Nitrogen on the oxygen site in Li4UO5 [No. 87] (2b site (0, 0, 0.5)) was studied in r2SCAN with HSE06 band edges, where its transition level above valence band (+1/0) equals 1.05 eV, its transition level below conduction band (+1/0) equals 2.98 eV, its transition level above valence band (0/-1) equals 1.66 eV and its transition level below conduction band (0/-1) equals 2.37 eV.

Within r2SCAN, β-MoSi2 ((10-10)-plane biaxial strain: -1.2%) (remark: without LO-TO splitting) is found to have a highest zone-center phonon frequency of 438 cm⁻¹. In the lab, unstrained MoSi2 (I4/mmm) shows a highest zone-centre phonon of 440 cm⁻¹ (Raman scattering).

AlB2-type MgB2 (at a temperature of 300 K) was studied in r2SCAN, where its median free path (heat carriers) equals 28 nm, its median speed (heat carriers) equals 7.0 km/s and its median lifetime (heat carriers) equals 5.0 ps.

Within r2SCAN+rVV10, RbMg2TlBi2 [No. 99] is found to have a hole mass (in the ab plane) of 0.30 m_e and a hole mass (along c) of 0.90 m_e.

Electrons in the conduction band of Y2ScN3 [No. 164] was studied in r2SCAN+SOC (remark: The undoped crystal's own electrons and holes change the coefficient by 10 μV/K or more up to 10¹⁸ per cm³ at 600 K and up to 10¹⁹ at 900 K, and the second set's often at heavier doping and lower temperature too. Those values hang on the gap, and on giving electrons and holes the same relaxation time. r2SCAN usually makes a gap too narrow. HSE06 gives these bands a gap of 0.98 eV), where its highest power factor over relaxation time (300 K) equals 9.6 ×10¹⁰ W/(m K² s), its highest power factor over relaxation time (600 K) equals 26 ×10¹⁰ W/(m K² s) and its highest power factor over relaxation time (900 K) equals 46 ×10¹⁰ W/(m K² s).

Within PET-OMat-S (machine-learned potential), Cd5ZnTe4Se2 [No. 8] is found to have a volume of 33 Å³ per atom.

Within r2SCAN+SOC, CrRh6Ga [No. 123] is found to have a magnetic anisotropy constant of 0.37 MJ/m³ and a magnetic anisotropy energy of 0.25 meV per magnetic atom.

The (112) surface of Zr4CuAl [I422] was studied in r2SCAN, where its surface energy equals 1.8 J/m².

TaSnSSe3 [No. 156] was studied in rVV10, where its bulk modulus equals 39 GPa.

Within r2SCAN, La2Pt3Cd3 [No. 38] is found to have a calculated band gap of 0.0 eV.

SrRh2Ga2 [No. 139] was studied in r2SCAN, where its states at the Fermi level equals 0.26 per eV per atom.

RbSb2Se4 [No. 2] was studied in r2SCAN+rVV10, where its elastic constant (C44) equals 22.1 GPa, its elastic constant (C55) equals 11.0 GPa, its elastic constant (C66) equals 12.9 GPa, its elastic constant (C14) equals -0.7 GPa, its elastic constant (C15) equals -1.9 GPa and its elastic constant (C16) equals 9.4 GPa.

SnBr2 [No. 62] was studied in r2SCAN+rVV10, where its bulk modulus equals 16 GPa.

Sr2NbIrO6 [No. 225] was studied in PBEsol (remark: without LO-TO splitting), where its highest zone-center phonon frequency equals 842 cm⁻¹.

K2CeO3 [No. 12] was studied in r2SCAN, where its electron mass (along a) equals 37 m_e and its electron mass (along b) equals 37 m_e.

Within r2SCAN, BaCaAg2Zn2 [No. 164] is found to have a formation energy of -0.3 eV per atom.